- MoTe2 (molybdenum ditelluride) (space group P63mc, hexagonal): HSE theoretical direct band gap 1.43 eV, theoretical band-gap energy (incl. SOC) 1.21 eV, theoretical lowest direct energy gap with spin–orbit effects 1.21 eV [measured: MoTe2 (2H, P63/mmc): band gap 1.0 eV; MoTe2 (P63/mmc): smallest direct gap 1.06 eV (spectroscopic ellipsometry)]
- Mn3Ga2Br8 (space group C2/m, monoclinic): HSE theoretical direct band gap 3.94 eV
- CaZrV2O8 (space group I-4, tetragonal): HSE theoretical direct band gap 3.89 eV
- Cs2NbOF5 (space group I4mm, tetragonal): HSE theoretical direct band gap 6.39 eV, theoretical band-gap energy (incl. SOC) 6.39 eV
- CsLaP4O12 (space group P21, monoclinic): r2SCANh theoretical direct band gap 7.00 eV
- LiCuSb2Te4 (space group R3m): HSE theoretical direct band gap 0.92 eV
- FrBe2(BO3)F2 (space group R32, rhombohedral): HSE theoretical direct band gap 7.31 eV, theoretical band-gap energy (incl. SOC) 7.26 eV, theoretical lowest direct energy gap with spin–orbit effects 7.30 eV
- CsAsSe2 (space group C2/c, monoclinic): HSE theoretical direct band gap 2.68 eV, theoretical band-gap energy (incl. SOC) 2.49 eV
- SrYb(CN2)Cl2 (space group Cm): HSE theoretical direct band gap 3.03 eV, theoretical band-gap energy (incl. SOC) 2.36 eV, theoretical lowest direct energy gap with spin–orbit effects 2.41 eV
- HgIn2TeS3 (space group P1, triclinic): r2SCAN+rVV10 theoretical direct band gap 1.19 eV, theoretical band-gap energy (incl. SOC) 1.14 eV
- NaCuTe (space group P63/mmc, hexagonal): HSE theoretical direct band gap 1.60 eV, theoretical band-gap energy (incl. SOC) 1.41 eV
- Tl2SnCl2F4 (space group C2/m, monoclinic): HSE theoretical direct band gap 4.78 eV, theoretical band-gap energy (incl. SOC) 4.30 eV, theoretical lowest direct energy gap with spin–orbit effects 4.72 eV
- botallackite (copper oxychloride): r2SCAN+rVV10 theoretical direct band gap 1.24 eV
- TlHg3Cd3GeSb3Se12 (space group R3): HSE theoretical direct band gap 2.41 eV
- Ac6PuO12 (space group R-3, rhombohedral): HSE theoretical direct band gap 2.70 eV
- EuGd2O4 (space group Fd-3m, cubic): HSE theoretical direct band gap 2.18 eV